Zr3Bi2Sb (space group No. 63); r2SCAN+rVV10; density: 9.20 g/cm³; energy above competing phases: -9 meV/atom; cohesive energy: 4.94 eV/atom; states at Fermi level: 0.56 per eV per atom
BaNi2PAs (space group No. 107), (100) surface, 7.9 Å thick; LDA; work function: 3.89 eV
Tl2SrO4 (space group No. 62); HSE06; volume: 14.4 Å³ per atom [experimental value: volume 14.30 Å³/atom (diffraction)]
LiMg2AlS4 (space group No. 65); LDA; depth of absorption at 30.4 nm by TDDFT: 518.9 nm; depth of absorption at 58.4 nm by TDDFT: 21.0 nm; reflectance at 30.4 nm by TDDFT: 0.18 %; reflectance at 58.4 nm by TDDFT: 9.3 %; depth of absorption at 30.4 nm over that at 58.4 nm: 24.7
copper diphosphide (space group No. 205); r²SCAN; density: 4.63 g/cm³; energy above competing phases: 261 meV/atom; cohesive energy: 3.46 eV/atom; states at Fermi level: 0.47 per eV per atom [experimental value: CuP2 (phase not stated): density 4.2 g/cm³ (monoclinic crystals)]
Ra2FeO4 (space group No. 139); r²SCAN; mass that the first step gives off as O2: 1.4 %
LaZn (space group No. 166); r²SCAN; lattice constant a: 5.306 Å; lattice constant c: 6.492 Å; density: 6.429 g/cm³; mean distance to the nearest neighbour: 3.246 Å; mean distance from Zn to its 8 nearest neighbours: 3.248 Å
K2CaMgH6 (space group No. 225); r²SCAN; formation energy: -0.42 eV per atom
NaSr2BiS4 (space group No. 65); r²SCAN; net magnetic moment: 0.00 μB per atom
NiRuCu2 (space group I4/mmm); PBEsol; longitudinal speed of sound in a polycrystal: 5.473 km/s; transverse speed of sound in a polycrystal: 2.566 km/s; elastic Debye temperature: 377.9 K
cadmium hydroxybromide (space group No. 186); r2SCAN+rVV10; density: 5.43 g/cm³; cohesive energy: 3.16 eV/atom
B2NAs (space group No. 115), under biaxial strain of -1% in the (001) plane; r2SCAN+rVV10; energy relative to the unstrained cell: 2.862 meV/atom; mean in-plane stress, positive in tension: -4.759 GPa
CaPd (space group No. 63); r2SCAN, from the optical spectrum; plasma energy of the free electrons: 3.08 eV
LuFeB2 (space group Pnma); PBE; volume: 11.0 Å³ per atom
Li2SnS2 (space group P-3m1); r²SCAN; volume: 19.6 Å³ per atom
NaUO3(OH) (space group No. 160); r2SCAN+rVV10; density: 6.88 g/cm³; energy above competing phases: 82 meV/atom; cohesive energy: 5.51 eV/atom
KPt4P2 (space group No. 65); r²SCAN; lowest plasma frequency of any direction: 1.79 eV; highest plasma frequency of any direction: 3.75 eV; root-mean-square Fermi velocity: 5.33 10⁵ m/s; resistivity times mean free path: 27.3 10⁻¹⁶ Ω m²; resistivity times mean free path, along the best axis: 19.9 10⁻¹⁶ Ω m²; resistivity times mean free path, along the worst axis: 68.7 10⁻¹⁶ Ω m²
molybdenum tetraphosphide (space group No. 15); r²SCAN; density: 4.49 g/cm³; cohesive energy: 4.23 eV/atom; states at Fermi level: 0.06 per eV per atom
AgSn2 (space group No. 225), same cell size and shape as PtSn2; PBEsol; calculated band gap: 0.00 eV
magnesium silicide (space group No. 225), -1.5% [001] uniaxial strain; PBEsol; density: 2.034 g/cm³; mean distance to the nearest neighbour: 2.730 Å; shortest distance from Si to its first shell of neighbours: 2.730 Å; longest distance from Si to its first shell of neighbours: 2.730 Å; mean transverse strain: 0.264 % [experimental value: unstrained Mg2Si (cubic, Fm-3m): density 1.94 g/cm³ (298 K)]
AcRu2P2 (space group No. 139); r²SCAN; volume: 18.8 Å³ per atom
Bi2B2O3Te3 (space group No. 155); r2SCAN+rVV10; calculated band gap: 1.22 eV
B2 ZrRu (space group No. 221); RPBE; volume: 17.8 Å³ per atom [experimental value: volume 17.21 Å³/atom (diffraction)]
rock salt sodium iodide; PBEsol; longitudinal speed of sound in a polycrystal: 2.779 km/s; transverse speed of sound in a polycrystal: 1.554 km/s; elastic Debye temperature: 160.7 K [experimental value: longitudinal speed of sound 2.72 km/s (298 K), transverse speed of sound 1.518 km/s (NaCl structure, polycrystal, derived from elastic constants and density, VRH average), Debye temperature 164 K (rocksalt, calorimetric, low-temperature limit)]
CeOs2B2C (space group No. 139), (112) surface; r²SCAN; work function: 4.17 eV
face-centered cubic lead, under an applied pressure of 1 GPa; PET-OMAD-S (machine-learned potential); longitudinal speed of sound in a polycrystal: 2.183 km/s; transverse speed of sound in a polycrystal: 0.876 km/s; elastic Debye temperature: 95.78 K [experimental value: Pb (Fm-3m) at ambient pressure: longitudinal speed of sound 2.16 km/s (polycrystal, 295 K), transverse speed of sound 700 m/s (rolled); Pb (fcc, Fm-3m) at ambient pressure: Debye temperature 105 K]
Pt2InS3 (space group P-3m1); r²SCAN; density: 8.53 g/cm³; cohesive energy: 4.30 eV/atom; states at Fermi level: 0.257 per eV per atom
RbMnF4 (space group I4/mcm); PBE; net magnetic moment: 0.00 μB per atom
YScAl2N4 (space group No. 166); PET-MAD-S 1.6 (machine-learned potential); elastic constant C44: 131.3 GPa; Poisson's ratio (Hill average): 0.228; longitudinal speed of sound in a polycrystal: 8.918 km/s; transverse speed of sound in a polycrystal: 5.296 km/s; elastic Debye temperature: 795.8 K
FePS (space group No. 14); r²SCAN; calculated band gap: 0.67 eV [experimental value: band gap 0.25 eV (arsenopyrite type, ceramic, thermal gap, from resistivity above 500 K, resistivity vs temperature)]
LaFeNi4 (space group No. 65), transition: Curie; PBE force theorem, Monte Carlo; Curie temperature by the force theorem: 595 K [experimental value: LaFeNi4 (P6/mmm): Curie temperature 190 K (onset of magnetic order, Mossbauer and susceptibility)]
LiSnSb (space group F-43m), wavelength: 300, thickness: 10; PBE; reflectance at 300 nm: 59 %; plasmonic quality −ε1/ε2 at 300 nm: 1.69; lightness L*: 96; redness a*: 0.00; yellowness b*: 2; chroma C*: 2